Computed values

| crystal | space group | theory | result | lab value |
|---|---|---|---|---|
| La3PtGa5O14 | P321 | hybrid DFT (HSE06) | calculated minimum vertical gap between the valence and conduction bands 4.26 eV; calculated band-gap energy (incl. SOC) 4.06 eV; calculated SOC-corrected minimum direct gap 4.18 eV | - |
| TlKTe5 | Cm, monoclinic | hybrid DFT (HSE06) | calculated minimum vertical gap between the valence and conduction bands 0.72 eV; calculated band-gap energy (incl. SOC) 0.29 eV; calculated SOC-corrected minimum direct gap 0.68 eV | - |
| BiLi3O4 | P42/mnm, tetragonal | DFT (r2SCAN) | calculated minimum vertical gap between the valence and conduction bands 2.02 eV; calculated band-gap energy (incl. SOC) 1.83 eV | - |
| AlInCdS4 | I-4, tetragonal | hybrid DFT (HSE06) | calculated minimum vertical gap between the valence and conduction bands 3.19 eV | - |
| Rb2GeOSe2 | P-1 | hybrid DFT (HSE06) | calculated minimum vertical gap between the valence and conduction bands 3.42 eV; calculated band-gap energy (incl. SOC) 3.26 eV | - |
| ordered Mg0.25Zn0.75O | Pm-3m, cubic | hybrid DFT (HSE06) | calculated minimum vertical gap between the valence and conduction bands 4.29 eV | Mg0.25Zn0.75O (alloy, wurtzite, P63mc): band gap = 3.8 eV (film, 300 K, optical absorption) |
| WU3K2O12 | P-1, triclinic | hybrid DFT (HSE06) | calculated minimum vertical gap between the valence and conduction bands 2.86 eV | - |
| MgCdGe2O6 | C2/c | hybrid DFT (HSE06) | calculated minimum vertical gap between the valence and conduction bands 3.92 eV; calculated band-gap energy (incl. SOC) 3.73 eV | - |
| AuTaNb2O8 | C2/c | hybrid DFT (HSE06) | calculated minimum vertical gap between the valence and conduction bands 3.06 eV; calculated band-gap energy (incl. SOC) 2.66 eV | - |
| MoK2F6 | P-3m1, trigonal | hybrid DFT (HSE06) | calculated minimum vertical gap between the valence and conduction bands 2.20 eV | - |
| Sn2TiO6 | P42/mnm, tetragonal | GW (G₀W₀@r2SCAN) | calculated minimum vertical gap between the valence and conduction bands 3.94 eV; Z_VBM 0.75; spectral weight of the quasiparticle peak at the CBM 0.75; calculated band-gap energy (incl. SOC) 3.94 eV; calculated SOC-corrected minimum direct gap 3.94 eV | - |
| BiMgZnInO6 | R3 | hybrid DFT (HSE06) | calculated minimum vertical gap between the valence and conduction bands 2.32 eV; calculated band-gap energy (incl. SOC) 2.19 eV | - |